DFT results

| Formula | Symmetry | Case | Theory | Remark | Result | experimental value |
|---|---|---|---|---|---|---|
| orthorhombic Li₂CsBS₃ | No. 62 | at 300 K | r2SCAN | - | κ_lat 0.60 W/(m K); κ_lat without phonon-isotope scattering 0.61 W/(m K); polycrystalline lattice thermal conductivity (100 nm grain size) 0.56 W/(m K); phonon thermal diffusivity 0.41 mm²/s; ρc_v 1.47 MJ/(m³ K); heat-capacity-weighted phonon–phonon linewidth in per cent of frequency 5.7 | - |
| trigonal Mn₂NiO₆ | No. 162 | at 600 K | r²SCAN+U | - | a-axis lattice thermal conductivity 7.7 W/(m K); κ_L along b 7.7 W/(m K); lattice thermal conductivity along [001] 4.6 W/(m K) | - |
| orthorhombic Cr₂BaS₄ | No. 59 | at 600 K | r2SCAN | - | κ_lat 3.0 W/(m K); κ_lat without phonon-isotope scattering 3.1 W/(m K); polycrystalline lattice thermal conductivity (100 nm grain size) 2.5 W/(m K); phonon thermal diffusivity 1.7 mm²/s; ρc_v 1.77 MJ/(m³ K); heat-capacity-weighted phonon–phonon linewidth in per cent of frequency 1.9 | - |
| monoclinic W₂CaO₆ | No. 12 | at 300 K | r²SCAN+U | - | κ_lat 6.1 W/(m K); κ_lat without phonon-isotope scattering 6.1 W/(m K); polycrystalline lattice thermal conductivity (100 nm grain size) 4.4 W/(m K); phonon thermal diffusivity 2.6 mm²/s; ρc_v 2.36 MJ/(m³ K); heat-capacity-weighted phonon–phonon linewidth in per cent of frequency 1.9 | - |
| half-Heusler BiNiY | No. 216 | at 600 K | r2SCAN | - | κ_lat 3.5 W/(m K); κ_lat without phonon-isotope scattering 3.5 W/(m K); polycrystalline lattice thermal conductivity (100 nm grain size) 2.7 W/(m K); phonon thermal diffusivity 1.9 mm²/s; ρc_v 1.84 MJ/(m³ K); heat-capacity-weighted phonon–phonon linewidth in per cent of frequency 1.8 | - |
| orthorhombic Sn₂CaSrO₆ | No. 31 | at 600 K | r2SCAN | - | κ_lat 2.6 W/(m K); κ_lat without phonon-isotope scattering 2.6 W/(m K); polycrystalline lattice thermal conductivity (100 nm grain size) 2.2 W/(m K); phonon thermal diffusivity 0.87 mm²/s; ρc_v 3.03 MJ/(m³ K); heat-capacity-weighted phonon–phonon linewidth in per cent of frequency 5.9 | - |
| IrAsS4 | C2/m | at 300 K | r²SCAN+rVV10 | - | a-axis lattice thermal conductivity 8.6 W/(m K); κ_L along b 38 W/(m K); lattice thermal conductivity along [001] 33 W/(m K) | - |
| KGd2CuS4 | Cmcm | at 300 K | r2SCAN | - | κ_lat 3.0 W/(m K); κ_lat without phonon-isotope scattering 3.0 W/(m K); polycrystalline lattice thermal conductivity (100 nm grain size) 2.0 W/(m K); phonon thermal diffusivity 1.8 mm²/s; ρc_v 1.66 MJ/(m³ K); heat-capacity-weighted phonon–phonon linewidth in per cent of frequency 2.1 | - |
| Zn2GaSbO6 | R3 | at 600 K | r2SCAN | - | a-axis lattice thermal conductivity 3.5 W/(m K); κ_L along b 3.5 W/(m K); lattice thermal conductivity along [001] 3.7 W/(m K) | - |
| monoclinic sodium zinc orthosilicate | No. 7 | at 300 K | r2SCAN | - | a-axis lattice thermal conductivity 5.0 W/(m K); κ_L along b 4.2 W/(m K); lattice thermal conductivity along [001] 5.8 W/(m K) | - |
| orthorhombic strontium zinc oxide | No. 62 | at 600 K | r2SCAN | - | a-axis lattice thermal conductivity 2.7 W/(m K); κ_L along b 3.2 W/(m K); lattice thermal conductivity along [001] 2.1 W/(m K) | - |
| rhombohedral NaH₆TeO₆F | No. 146 | at 300 K | r²SCAN+rVV10 | - | κ_lat 2.4 W/(m K); κ_lat without phonon-isotope scattering 2.4 W/(m K); polycrystalline lattice thermal conductivity (100 nm grain size) 2.0 W/(m K); phonon thermal diffusivity 0.99 mm²/s; ρc_v 2.42 MJ/(m³ K); heat-capacity-weighted phonon–phonon linewidth in per cent of frequency 5.2 | - |
| Ag2InGaTe4 | I-4 | at 300 K | r²SCAN+rVV10 | - | a-axis lattice thermal conductivity 1.5 W/(m K); κ_L along b 1.5 W/(m K); lattice thermal conductivity along [001] 1.4 W/(m K) | - |
| orthorhombic PtCuPS₂ | No. 36 | at 300 K | r2SCAN | - | κ_lat 15 W/(m K); κ_lat without phonon-isotope scattering 16 W/(m K); polycrystalline lattice thermal conductivity (100 nm grain size) 6.7 W/(m K); phonon thermal diffusivity 7.1 mm²/s; ρc_v 2.17 MJ/(m³ K); heat-capacity-weighted phonon–phonon linewidth in per cent of frequency 0.76 | - |
| triclinic SnZnCu₂SeS₃ | No. 1 | at 300 K | r2SCAN | - | a-axis lattice thermal conductivity 8.2 W/(m K); κ_L along b 7.4 W/(m K); lattice thermal conductivity along [001] 8.1 W/(m K) | - |
| La2ZnTiO6 | P21/c | at 300 K | r2SCAN | - | a-axis lattice thermal conductivity 3.5 W/(m K); κ_L along b 2.7 W/(m K); lattice thermal conductivity along [001] 3.5 W/(m K) | - |
| cubic GaPtNb | No. 216 | at 300 K | r2SCAN | - | κ_lat 26 W/(m K); κ_lat without phonon-isotope scattering 27 W/(m K); polycrystalline lattice thermal conductivity (100 nm grain size) 13 W/(m K); phonon thermal diffusivity 12 mm²/s; ρc_v 2.13 MJ/(m³ K); heat-capacity-weighted phonon–phonon linewidth in per cent of frequency 0.29 | - |
| CrB-type vanadium monoboride | - | at 600 K | r2SCAN | metallic, and in good metals electrons carry most of the heat; by r2SCAN, their part is 73 W/(m K) at 300 K; the lattice part leaves out scattering by electrons, so may be too high | κ_lat 63 W/(m K); κ_lat without phonon-isotope scattering 64 W/(m K); polycrystalline lattice thermal conductivity (100 nm grain size) 31 W/(m K); phonon thermal diffusivity 15 mm²/s; ρc_v 4.10 MJ/(m³ K); heat-capacity-weighted phonon–phonon linewidth in per cent of frequency 0.59 | - |
| rhombohedral In₂CaAs₂ | No. 166 | at 300 K | r²SCAN+rVV10 | - | κ_lat 5.5 W/(m K); κ_lat without phonon-isotope scattering 5.6 W/(m K); polycrystalline lattice thermal conductivity (100 nm grain size) 3.5 W/(m K); phonon thermal diffusivity 3.7 mm²/s; ρc_v 1.50 MJ/(m³ K); heat-capacity-weighted phonon–phonon linewidth in per cent of frequency 1.4 | - |
| orthorhombic PrK₂Cl₅ | No. 62 | at 300 K | r²SCAN+rVV10 | - | κ_lat 0.80 W/(m K); κ_lat without phonon-isotope scattering 0.81 W/(m K); polycrystalline lattice thermal conductivity (100 nm grain size) 0.71 W/(m K); phonon thermal diffusivity 0.55 mm²/s; ρc_v 1.46 MJ/(m³ K); heat-capacity-weighted phonon–phonon linewidth in per cent of frequency 4.3 | - |
| monoclinic Fe₄NiCuO₈ | No. 12 | at 300 K | r²SCAN+U | - | a-axis lattice thermal conductivity 19 W/(m K); κ_L along b 22 W/(m K); lattice thermal conductivity along [001] 21 W/(m K) | - |
| köttigite (Zn₃(AsO₄)₂·8H₂O) | - | at 300 K | r²SCAN+rVV10 | - | κ_lat 3.0 W/(m K); κ_lat without phonon-isotope scattering 3.0 W/(m K); polycrystalline lattice thermal conductivity (100 nm grain size) 2.5 W/(m K); phonon thermal diffusivity 1.1 mm²/s; ρc_v 2.69 MJ/(m³ K) | - |
| Cu2CoSnSe4 | I-42m | at 300 K | r2SCAN | - | κ_lat 7.5 W/(m K); κ_lat without phonon-isotope scattering 7.6 W/(m K); polycrystalline lattice thermal conductivity (100 nm grain size) 3.3 W/(m K); phonon thermal diffusivity 4.3 mm²/s; ρc_v 1.74 MJ/(m³ K); heat-capacity-weighted phonon–phonon linewidth in per cent of frequency 1.9 | thermal conductivity = 1.6 W/(m K) (polycrystal, 97% dense, 298 K, laser flash with Dulong-Petit heat capacity) |
| BeP2O6 | P21/c | at 300 K | r2SCAN | - | κ_lat 4.0 W/(m K); κ_lat without phonon-isotope scattering 4.0 W/(m K); polycrystalline lattice thermal conductivity (100 nm grain size) 3.3 W/(m K); phonon thermal diffusivity 1.9 mm²/s; ρc_v 2.06 MJ/(m³ K); heat-capacity-weighted phonon–phonon linewidth in per cent of frequency 2.0 | - |